When La5NiSn2 (Pbam, #55) is calculated with DFT (r2SCAN), the bulk modulus is 49 GPa. When Lu2O3 (Ia-3, #206) is calculated with DFT (r2SCAN), the E_f is -3.86 eV/atom. As measured, Lu2O3 (Ia-3) has a formation enthalpy of -1880 kJ/mol (C-type cubic (bixbyite), 298 K). When C6H20CuNiO16 (P-1, #2) is calculated with r²SCAN+U+rVV10, the elastic stiffness C24 is 11.0 GPa, the elastic stiffness C25 is -2.3 GPa, the elastic stiffness C26 is -10.0 GPa, the elastic stiffness C34 is 8.4 GPa, the elastic stiffness C35 is 4.5 GPa and the elastic stiffness C36 is -5.7 GPa. We ran r²SCAN+rVV10 with HSE06 band edges on V(Al) in Ag2InAlTe4 (I-4, #82) (growth conditions giving the lowest defect formation energy) and found that its formation energy with the Fermi level at midgap is 1.41 eV. We ran DFT (r2SCAN) on LaMgPd6 (P4/mmm, #123) and found that its bulk modulus is 127 GPa. We ran DFT (r2SCAN) on one barium and one titanium atom with their lattice sites swapped in BaTiO3 (Amm2, #38) (charge: 0) (remark: ends as another defect, in which an exchanged atom lies far from the site that it was given) and found that its close anti-site pair energy is 5.69 eV. We ran r²SCAN+U on Bi2V3(PO4)6 (P1, #1) and found that its bulk modulus is 68 GPa. When the β-Al1.25In0.25Ga0.5O3/β-AlxIn1−xGaO3 (x = 0.75) interface (substrate: β-Ga2O3(001)) is calculated with a dielectric-dependent hybrid with spin–orbit coupling, the conduction-band edge of β-Al0.75In0.25GaO3 above that of β-Al1.25In0.25Ga0.5O3 is -0.202 eV, the computed band gap E_g of β-Al1.25In0.25Ga0.5O3 is 5.92 eV and the computed band gap E_g of β-Al0.75In0.25GaO3 is 5.50 eV. When Y2CoGe2 (C2/m, #12) is calculated with DFT (r2SCAN), the elastic stiffness C44 is 64.9 GPa, the elastic stiffness C55 is 57.5 GPa, the elastic stiffness C66 is 72.6 GPa, the elastic stiffness C15 is 2.6 GPa, the elastic stiffness C25 is 0.6 GPa and the elastic stiffness C35 is 4.8 GPa. When Na2Pb3CeSe6 (C2/m, #12) is calculated with r²SCAN+rVV10, the mean Na Bader volume is 9.6 Å3, the mean Pb Bader volume is 25.5 Å3, the mean Ce Bader volume is 19.9 Å3 and the mean Se Bader volume is 35.6 Å3. We ran MACE-MPA-0 (machine-learned potential) on alpha-Ca and found that its volume is 42.6 Å3/atom. Experimentally, it has a volume of 43.34 Å³/atom (diffraction). We ran HSE06+D3 on Y2CBrCl (P1) and found that its computed band gap is 1.66 eV.